| Formula | Symmetry | Case | lab value | Theory | Remark | Result |
|---|---|---|---|---|---|---|
| Pd2Pt6Cu | P-6m2 | - | - | r2SCAN meta-GGA | - | energy above hull 68 meV/atom; cohesive energy 5.15 eV/atom; states at Fermi level 1.12 per eV per atom; unenhanced Sommerfeld coefficient 23.67 mJ/(mol K²); density 17.77 g/cm³; formation energy with spin-orbit coupling -0.018 eV/atom |
| B1 ZnO | - | - | ZnO (Fm-3m): linear thermal expansion coefficient 15.9 10⁻⁶/K (nanostructure, 298 K, X-ray powder diffraction); ZnO (P63mc): Grüneisen parameter 0.81, standard entropy 43.64 J/(mol K) (single crystal, 298.15 K, calorimetry); ZnO (wurtzite, P63mc): heat capacity 40.2 J/(mol K) (298 K) | DFT (PBEsol) | - | mean linear thermal expansion coefficient at 300 K 13.81 10⁻⁶/K; mean Grüneisen parameter at 300 K 2.121; heat capacity at constant pressure at 300 K 44.24 J/(mol K); entropy at 298.15 K 48.28 J/(mol K) |
| InTi3N2 | P6_3/mmc | - | - | r2SCAN meta-GGA | - | energy above hull 19 meV/atom; cohesive energy 5.78 eV/atom; states at Fermi level 0.54 per eV per atom; unenhanced Sommerfeld coefficient 7.68 mJ/(mol K²); density 6.25 g/cm³ |
| Fe2Zn2Ge | P-3m1 | - | - | PBEsol+DMFT | - | electronic heat capacity coefficient γ 92.65 mJ/(mol K²) |
| Ag4In3Sn | Pmm2 | - | - | r2SCAN meta-GGA | - | energy above hull 68 meV/atom; cohesive energy 2.73 eV/atom; states at Fermi level 0.29 per eV per atom; unenhanced Sommerfeld coefficient 5.52 mJ/(mol K²); density 8.71 g/cm³; formation energy with spin-orbit coupling 0.016 eV/atom |
| B33 HfPt | Cmcm | - | - | r2SCAN meta-GGA | - | isochoric heat capacity (50 K) 22.8 J/(mol K); isochoric heat capacity (100 K) 39.8 J/(mol K); isochoric heat capacity (200 K) 47.0 J/(mol K); isochoric heat capacity (298 K) 48.6 J/(mol K); isochoric heat capacity (600 K) 49.6 J/(mol K); isochoric heat capacity (1000 K) 49.8 J/(mol K) |
| ordered Mg0.2Zn0.8O | C2/m | element: O | - | harmonic phonons in HSE06 (as a correction to r2SCAN's) | - | ratio of the lowest phonon gap's upper edge to its lower (1 if there is no gap) by HSE06 1; zero-point energy by HSE06 55.2 meV per atom; vibrational entropy at 298 K by HSE06 42.6 J/(mol K); harmonic heat capacity at 298 K by HSE06 41.4 J/(mol K); mean frequency of O's phonons by HSE06 386 cm⁻¹; mean force constant of O by HSE06 152 N/m |
| BaLaMnF7 | P2_1/c | - | - | PET-OMat, harmonic, on a structure that the potential relaxed and DFT didn't | - | ratio of the lowest phonon gap's upper edge to its lower (1 if there is no gap) by a learned potential 1; zero-point energy by a learned potential 38.5 meV per atom; vibrational entropy at 298 K by a learned potential 299 J/(mol K) |
| Ba6Zn6ZrS14 | I4/mcm | - | - | r2SCAN+rVV10 | - | vibrational entropy (50 K) 122 J/(mol K); vibrational entropy (100 K) 343 J/(mol K); vibrational entropy (200 K) 691 J/(mol K); vibrational entropy (298 K) 934 J/(mol K); vibrational entropy (600 K) 1385 J/(mol K); vibrational entropy (1000 K) 1725 J/(mol K) |
| CaIn2Se4 | Cccm | - | - | r2SCAN+rVV10 | - | isochoric heat capacity (50 K) 73.5 J/(mol K); isochoric heat capacity (100 K) 128.1 J/(mol K); isochoric heat capacity (200 K) 160.3 J/(mol K); isochoric heat capacity (298 K) 168.0 J/(mol K); isochoric heat capacity (600 K) 172.9 J/(mol K); isochoric heat capacity (1000 K) 174.3 J/(mol K) |
| CoNiSi2 | Pmm2 | 1 + 1 superlattice | - | PBEsol+DMFT | - | electronic heat capacity coefficient γ 5.496 mJ/(mol K²) |
| Ag2ZnSiO4 | Pc | - | - | r2SCAN, harmonic, at constant volume | - | harmonic heat capacity at 298 K by r2SCAN 152.8 J/(mol K) |
| La2HfFe9 | R-3m | - | - | r2SCAN meta-GGA | - | energy above hull 195 meV/atom; cohesive energy 4.56 eV/atom; states at Fermi level 0.77 per eV per atom; unenhanced Sommerfeld coefficient 21.7 mJ/(mol K²); density 8.43 g/cm³; formation energy with spin-orbit coupling 0.128 eV/atom |
| ordered Hf0.25Ti0.75N | Pm-3m | - | - | r2SCAN meta-GGA | - | heat capacity at constant pressure at 300 K 39.8 J/(mol K); specific heat at 300 K 0.421 J/(g K); electrons part of heat capacity 0.6 J/(mol K) |
| ScNi2Ge3 | I4/mmm | (001) surface, 11.9 Å film | - | PBEsol+DMFT | - | electronic heat capacity coefficient γ 12.258 mJ/(mol K²) |
| Sr4GeP | P4/mmm | - | - | r2SCAN meta-GGA | - | energy above hull 25 meV/atom; cohesive energy 3.24 eV/atom; states at Fermi level 0.34 per eV per atom; unenhanced Sommerfeld coefficient 4.80 mJ/(mol K²); density 3.65 g/cm³ |
| MgCu4In | F-43m | - | - | r2SCAN meta-GGA | - | lowest optical phonon at the zone centre (negative if imaginary) 100.4 cm⁻¹; mean linear thermal expansion coefficient at 300 K 16.48 10⁻⁶/K; mean Grüneisen parameter at 300 K 2.013; heat capacity at constant pressure at 300 K 147.96 J/(mol K); entropy at 298.15 K 209.46 J/(mol K) |
| ScZr2NbC4 | P2/m | - | - | r2SCAN meta-GGA | - | energy above hull 24 meV/atom; cohesive energy 7.39 eV/atom; states at Fermi level 0.14 per eV per atom; unenhanced Sommerfeld coefficient 2.64 mJ/(mol K²); density 6.17 g/cm³ |
| WAlSi | I4mm | - | - | r2SCAN meta-GGA | - | energy above hull 68 meV/atom; cohesive energy 5.59 eV/atom; states at Fermi level 0.47 per eV per atom; unenhanced Sommerfeld coefficient 3.33 mJ/(mol K²); density 9.27 g/cm³; formation energy with spin-orbit coupling -0.169 eV/atom |
| Sr2MgNi2 | Immm | - | - | r2SCAN meta-GGA | - | energy above hull 141 meV/atom; cohesive energy 2.88 eV/atom; states at Fermi level 0.53 per eV per atom; unenhanced Sommerfeld coefficient 6.30 mJ/(mol K²); density 4.37 g/cm³ |
| Cu5Sn4 with 7 of 15 Cu atoms replaced by Pt | - | - | - | r2SCAN meta-GGA | - | volume change on forming from the elements -7.04 %; heat of formation -0.3574 eV/atom; energy above competing phases 0.0343 eV/atom |
| amorphous Si72Zn28 oxide | - | - | - | r2SCAN+rVV10 | a learned potential made the glass | vibrational entropy at 300 K 1.97 k_B per atom; zero-point energy 94.7 meV/atom |
| V3Mn5 | Cmmm | - | - | r2SCAN meta-GGA | - | energy above hull 5 meV/atom; cohesive energy 3.94 eV/atom; states at Fermi level 0.33 per eV per atom; unenhanced Sommerfeld coefficient 6.24 mJ/(mol K²); density 6.41 g/cm³ |
| BaSc4In5 | P4/mmm | - | - | r2SCAN meta-GGA | - | energy above hull 64 meV/atom; cohesive energy 3.51 eV/atom; states at Fermi level 0.63 per eV per atom; unenhanced Sommerfeld coefficient 15.0 mJ/(mol K²); density 5.93 g/cm³ |